At the r²SCAN level, the (010) surface of V5Si (Cmmm) (ending in VSi over V) shows a work function Φ of 3.96 eV. According to r²SCAN+U, LiMn₃(PO₄)₃ (C2/c) has a main component Vzz of the EFG tensor at Li of 0.21 ×10²¹ V/m², an asymmetry parameter of the electric field gradient at Li of 0.58, a magnitude of the Li quadrupole coupling constant of 0.208 MHz and a maximum lithium nuclear quadrupole resonance (NQR) frequency of 0.110 MHz. According to r²SCAN, Rb₄KAg₃F₁₂ (I4/mmm) has a total magnetic moment per atom of 0.00 μB/atom. At the r²SCAN level, MgBeSiO4 (R3) (no spin) shows an E_form of -3.02 eV per atom. According to r²SCAN, InAl₂GaP₂Sb₂ (Pm) (on the lattice of InAl2GaAs2Sb2) has a lowest Γ-point phonon frequency excluding acoustic modes (imaginary reported as negative) of 57.47 cm⁻¹. According to HSE06, Cd₆S₂Te₃Se (P1) (on the lattice of Hg6S2Te3Se) has a calculated smallest valence-to-conduction band gap at the same k-point of 1.414 eV. According to r²SCAN, BaMgAu₂Ga₂ (P-3m1) has a ħω_p (intraband, unscreened) of 5.04 eV, a lowest bare plasma energy over all polarisations of 1.08 eV, a lowest bulk plasmon energy of 9.40 eV, a −ε1/ε2 at 633 nm of 0.01, an opaque-surface solar absorptance α_sol of 41 % and a VLT (10 nm film) of 33 %. At the HSE06 level, Sc₃In₃TiSe₈ (R-3m) shows a calculated SOC-corrected band gap of 0.00 eV. At the HSE06+SOC level, Bi₂Sn₅S₈ (P-3m1) shows an intrinsic σ/τ at 300 K of 3.2 ×10¹⁸ per Ω m s, an intrinsic σ/τ at 600 K of 5.2 ×10¹⁸ per Ω m s and an intrinsic σ/τ at 900 K of 7.5 ×10¹⁸ per Ω m s. According to r²SCAN+rVV10, Sr₃Te₂S (I4/mmm) (at 300 K) has a lattice thermal conductivity (kL) of 3.5 W/m·K, a lattice thermal conductivity κ_pure of isotopically pure material of 3.6 W/m·K, a lattice thermal conductivity at a grain size of 100 nm of 2.4 W/m·K, a phonon thermal diffusivity Dph of 3.0 mm²/s, a CV per unit volume of 1.19 MJ/(m³ K) and an anharmonic phonon line width in % of frequency (heat-capacity-weighted average) of 5.2. At the HSE06+SOC level, holes in the valence band of paracelsian (barium aluminum silicate) (remark: The holes are so heavy that they may hop rather than move in bands, which the calculation assumes) shows a maximum power factor per unit relaxation time (PF/τ) at 300 K of 2.1 ×10¹⁰ W/(m K² s), a maximum power factor per unit relaxation time (PF/τ) at 600 K of 3.2 ×10¹⁰ W/(m K² s) and a maximum power factor per unit relaxation time (PF/τ) at 900 K of 3.5 ×10¹⁰ W/(m K² s). At the PBEsol level, the (001) surface of RbAuCdS2 (Pcca) (7.0 Å film) shows a CBM depth below vacuum of 2.85 eV. According to r²SCAN, a-Hf₁₉.₅Ta₁₀.₅Al₁.₉O₆₈.₁ (remark: a learned potential made the glass) has a static relative permittivity of 17.6. According to r²SCAN+rVV10 with HSE06 band edges, interstitial Mg in Mg4ZnSe5 (R3m) (in the growth that favours it most) (remark: further charges may be stable) has a defect formation energy at the valence band maximum (q = +2) of -1.81 eV. At the r²SCAN+rVV10 level, β-trisilicon tetranitride (P6₃/m) shows a calculated smallest valence-to-conduction band gap at the same k-point of 5.172 eV. Measurements on Si3N4 (Fd-3m) find a band gap of 5.05 eV. According to r²SCAN, Zr4NiSi4 (C2/m) has a calculated E_gap of 0.00 eV. At the r²SCAN level, cobalt thiogallate (CoGa₂S₄) (I-4) (at 600 K) shows a lattice thermal conductivity (kL) of 7.6 W/m·K, a lattice thermal conductivity κ_pure of isotopically pure material of 7.7 W/m·K, a lattice thermal conductivity at a grain size of 100 nm of 4.3 W/m·K, a phonon thermal diffusivity Dph of 3.9 mm²/s, a CV per unit volume of 1.94 MJ/(m³ K) and an anharmonic phonon line width in % of frequency (heat-capacity-weighted average) of 1.5. According to PBEsol, ZrGa₂Si (P4/mmm) has a density of 6.532 g/cm^3, an avg. NN distance rNN of 2.735 angstrom, a length of lattice vector a of 3.868 angstrom, a cell length c of 4.397 angstrom and an average distance from the Si site to its 12 nearest neighbors of 2.864 angstrom. At the r²SCAN+rVV10 level, rock-salt CsH (Fm-3m) shows a modulus of elasticity in shear of 7 GPa and a Young's modulus of elasticity of 17 GPa. According to r²SCAN+rVV10 with HSE06 band edges, the WN(0001)/CuPN₂(110) interface (remark: this method failed a lab check: a barrier's change between two metals on one substrate) has an n-SBH of 1.67 eV and a p-SBH of 1.62 eV. According to r²SCAN, Zr₅CBi₃ (P6₃/mcm) has a ħω_p (intraband, unscreened) of 2.39 eV, a lowest bare plasma energy over all polarisations of 1.74 eV, a lowest bulk plasmon energy of 17.43 eV, an opaque-surface solar absorptance α_sol of 46 %, a VLT (10 nm film) of 22 % and a hyperbolic bandwidth of 0.00 eV. At the r²SCAN level, Ca4LaO(BO3)3 (Cm) (remark: signs depend on the cell's orientation) shows an e11 component of the piezoelectric stress tensor of 0.26 C/m2, an e12 component of the piezoelectric stress tensor of 0.38 C/m2, an e13 component of the piezoelectric stress tensor of -0.13 C/m2, an e15 component of the piezoelectric stress tensor of 0.29 C/m2, an e24 component of the piezoelectric stress tensor of 0.36 C/m2 and an e26 component of the piezoelectric stress tensor of 0.89 C/m2. At the r²SCAN+U level, Ba3Fe2InO8 (P-3m1) shows an average volume of barium atoms by Bader partitioning of 23.7 Å^3, an average volume of iron atoms by Bader partitioning of 9.1 Å^3, an average volume of indium atoms by Bader partitioning of 11.1 Å^3 and an average volume of oxygen atoms by Bader partitioning of 15.2 Å^3. At the HSE06 level, a vanadium substitutional on Al in a-LaAlO₃ (remark: this method missed its lab check; a learned potential made the glass; only 3 of 6 sites gave a value; often inside a band) shows a trap level σ over sites (vertical transition 0 → -1, energies from Ev) of 0.13 eV. According to r²SCAN, Na2LaAcSe4 (P2/m) has a r2SCAN band gap without spin-orbit coupling of 2.55 eV. At the r²SCAN+SOC level, TlPb₂LaS₄ (P2/m) shows an Eg (r2SCAN+SOC) of 0.51 eV. According to r²SCAN+rVV10, Rb2CdSiS4 (Fddd) has a first-neighbor distance r(Si–S) of 2.15 angstrom, a first-neighbor distance r(Cd–S) of 2.51 angstrom and a first-neighbor distance r(Rb–S) of 3.44 angstrom. According to HSE06, a Ga substitutional on Sc (Ga_Sc) in a-Sc₂O₃ (mean over sites) (remark: this method missed its lab check; a learned potential made the glass; only 3 of 6 sites gave a value) has an ε_vert(-1→-2) − E_VBM of 5.53 eV and an energy separation from the vertical -1 → -2 level up to the conduction band edge of -0.03 eV. At the r²SCAN+rVV10 level, Fr2LiTaSe4 (Fddd) shows an average volume of francium atoms by Bader partitioning of 45.1 Å^3, an average volume of lithium atoms by Bader partitioning of 3.6 Å^3, an average volume of tantalum atoms by Bader partitioning of 16.1 Å^3 and an average volume of selenium atoms by Bader partitioning of 43.3 Å^3. At the r²SCAN+rVV10 level, Al(111) on a SrSn(010) substrate shows a work of separation of 1.00 J m-2, a minimum distance across the interface d_min of 3.08 angstrom and a CPD of 2.03 eV. At the r²SCAN level, YbAs₂O₆ (P-31m) shows a main component Vzz of the EFG tensor at As of 1.32 ×10²¹ V/m², an asymmetry parameter of the electric field gradient at As of 0.00, a magnitude of the As quadrupole coupling constant of 9.93 MHz, a maximum arsenic nuclear quadrupole resonance (NQR) frequency of 4.96 MHz, a main component Vzz of the EFG tensor at O of -11.1 ×10²¹ V/m² and an asymmetry parameter of the electric field gradient at O of 0.89. According to r²SCAN+rVV10, In₄ON₃ (P-43m) has a total magnetic moment per atom of 0.00 μB/atom.